DFT results

According to r2SCAN+rVV10, Cs2Hg2ZnPo4 in C222 has a density of 7.40 g/cm^3, a formation energy with respect to competing phases of 21 meV per atom and a cohesive energy of 2.13 eV atom⁻¹.
Experiment gives unstrained BP (sphalerite, F-43m) a hole mobility of 70 cm²/(V s) (300 K, low-temperature form). Experiment gives unstrained BP (zincblende, F-43m) an electron mobility of 120 cm²/(V s) (300 K, drift mobility). At the PBEsol on HSE06 bands+SOC level, zinc-blende boron monophosphide (applied [110]–[001] shear of +2.25%) shows a μn (directional avg., T = 300 K) of 928.2 cm²/(V s) and a one-third of the trace of the hole mobility tensor at 300 K of 2667 cm²/(V s).
According to r2SCAN+rVV10, Na2GeSeCl2 in Pmn21 has a ΔHf of -1.48 eV atom⁻¹.
According to DFT (PBE), the neutral point defect Cu_i in aluminium hydride in Pnnm (hydrogen-rich, 48 atoms/cell) has a defect formation enthalpy ΔHf of 2.46 eV.
In experiments on ZnTe (F-43m) at ambient pressure, the volume is 28.22 Å³/atom (diffraction). At the DFT (PBE) level, ZnTe in F-43m (at 3 GPa) shows a volume per atom of 28.2 Å3/atom.
At the r2SCAN meta-GGA level, YUO4 in I41/amd shows a largest local moment of 0.95 Bohr magnetons, a magnetization of 0.15 T and an energy of the lowest non-ferromagnetic order relative to the ferromagnetic state of 4 meV per magnetic atom.
At the r2SCAN+D4 level, zirconium nitride iodide in R-3m shows an electron effective mass of 0.85 mₑ.
At the DFT (PBEsol) level, CaPb3Se4 in Pm-3m shows a polycrystalline transverse sound velocity of 2.011 km/s and a Debye temperature from elastic constants of 219.9 K.
At the r2SCAN meta-GGA level, RhIr3S6 in Pc shows a net spin moment of 0.00 μB per atom.
At the r2SCAN+rVV10 level, CaBeB in P-6m2 shows a density of 2.24 g/cm^3, a formation energy with respect to competing phases of 425 meV per atom, a cohesive energy of 3.94 eV atom⁻¹ and an electronic density of states at the Fermi level N(EF) of 0.49 per eV per atom.
At the HSE (33% exact exchange) defect energies in mass action level, GaSb, doped with 10^18.16 cm⁻³ Zn, grown at 400 °C with anion share 0.62 (remark: in holes, at the solubility limit) shows a doping limit in cm⁻³ (log10) of 20.28.
In experiments on Zn2P2S6 (C2/m), the optical gap is 3.3 eV (taking the gap as direct, at room temperature, from a Tauc plot of absorption, on a single crystal). At the DD-r2SCANH with spin-orbit coupling level, zinc hexathiohypodiphosphate in C2/m shows a theoretical band gap of 3.62 eV.
According to vdW-DF-cx, Bi2Ge2PoTe4 in P3m1 has an energy per unit area required to peel a layer from the bulk of 25.3 meV/Å^2.
According to r2SCAN meta-GGA, CuMn2Cr2O8 in Imm2 has a ΔHf of -1.94 eV atom⁻¹.
According to DFT (PBEsol), tetragonal potassium hydrogen fluoride (under 16 GPa) has a (V − V0)/V0 of -23.54 %.
According to PET-OMat-S (machine-learned potential), Al2BP3 in P3m1 (biaxially strained by -2.4% in the (0001) plane) has an energy relative to the unstrained structure of 12.39 meV per atom and a mean in-plane stress σ∥ (positive = tensile) of -4.770 GPa.
At the r2SCAN+U level, Ca2MnRuO6 in P21/c shows a largest local moment of 3.18 Bohr magnetons, a magnetization of 0.10 T, an absolute value of the spin polarization at EF of 100 % and an energy of the lowest non-ferromagnetic order relative to the ferromagnetic state of -127.3 meV per magnetic atom.
At the r2SCAN+U level, KFe3O6·2H2O in P1 (remark: the magnetic order is undecided) shows a largest local moment of 3.98 Bohr magnetons, a magnetization of 0.50 T and an energy of the lowest non-ferromagnetic order relative to the ferromagnetic state of -29 meV per magnetic atom.
According to a calculation of effective masses (r2SCAN on HSE06's structure, without spin-orbit coupling), Mg4ScPS4 in Cm has a ⟨mh*⟩ of 0.34 mₑ, a m*_DOS,e of 0.71 mₑ, a smallest principal value of the conduction-band effective mass tensor of 0.19 mₑ, a CB to CB+1 separation ΔE at the CBM k-point of 0.61 eV, a hole density-of-states effective mass of 0.59 mₑ and a hole effective mass in the lightest direction of 0.18 mₑ.
At the r2SCAN meta-GGA level, TiRhCuIn in F-43m shows a density of 8.91 g/cm^3, a cohesive energy of 4.53 eV atom⁻¹ and an electronic density of states at the Fermi level N(EF) of 0.78 per eV per atom.
Experimentally, Pd (Fm-3m) has a volume of 14.75 Å³/atom (diffraction). At the r2SCAN meta-GGA level, Pd in Fm-3m shows a volume per atom of 14.9 Å3/atom.
According to DFT (PBE), a neutral Si vacancy (next to 6 Ni and 2 Si) in Ni4GeSi3 in Pm (32-atom cell) has an average nearest-neighbor outward relaxation at the defect site of 0.026 Å and a largest displacement of a host atom of 0.134 Å.
At the r2SCAN meta-GGA level, CsAlTiO4 in F-43m shows a volume per atom of 19.7 Å3/atom.
At the r2SCAN meta-GGA level, GeSiO4 in I-4 shows an electron effective mass of 0.54 mₑ.
At the G0W0 from r2SCAN level, NbOCl2 in C2 (gap: G0W0, wavelength: 589, thickness: 500) shows a theoretical G₀W₀ quasiparticle gap to which the spectrum is aligned of 2.30 eV.
According to WC+SOC, CuIr in P4/mmm (superlattice period 1 + 1) has a near-Fermi-level density of states (DOS, window half-width ≈ 0.4 eV) of 1.328 states/eV per atom.
According to PET-OMat-S (machine-learned potential), sodium indate in R-3m (uniaxial [0001] strain of +0.5%) has a mean phonon thermal conductivity κph at a temperature of 300 K of 8.009 W/m·K, a phonon thermal conductivity perpendicular to the c-axis at 300 K of 10.32 W/m·K, a c-axis lattice thermal conductivity at 300 K of 3.390 W/m·K and an isotopically pure lattice thermal conductivity κ_pure at 300 K, averaged over x, y and z of 8.016 W/m·K.
According to r2SCAN meta-GGA, BaYbMg4P4 in P-3m1 has a net spin moment of 0.00 μB per atom.
At the r2SCAN+rVV10 level, Cs2MgH4 in Pnma shows a density of 3.10 g/cm^3, a formation energy with respect to competing phases of 13 meV per atom and a cohesive energy of 2.17 eV atom⁻¹.
At the isotropic Eliashberg theory in PBEsol level, ScZrN in R3m shows a superconducting transition temperature from isotropic Eliashberg theory of 0.0 K.
At the r2SCAN+U level, Cs3NiO2(O2)2 in P-1 shows a largest local moment of 0.80 Bohr magnetons, a magnetization of 0.15 T and an energy of the lowest non-ferromagnetic order relative to the ferromagnetic state of 1 meV per magnetic atom.
According to DFT (PBEsol), Ru2Ti3 in I4/mmm has a lowest optical phonon frequency at Γ (imaginary shown as negative) of 136.3 cm-1, an ab-plane electron-phonon resistivity at 300 K of 7.995 μΩ cm, a phonon-limited resistivity along the c axis at 300 K of 45.83 μΩ cm, a λ of 0.170 and an electron mean free path (EMFP) at 300 K of 14.28 nm.